Reported measurements

[experimental] Cs2TeBr6 (Fm-3m, 36 atoms per cell, diffraction): cell volume = 1285 Å³
[experimental] SnTe (NaCl type, Fm-3m, 8 atoms per cell): cell volume = 253 Å³
[experimental] Cr2S3 (R-3, hexagonal axes, 30 atoms per cell, powder, X-ray diffraction): cell volume = 508.7 Å³
[experimental] TmBi (NaCl type, Fm-3m, 8 atoms per cell): cell volume = 236.9 Å³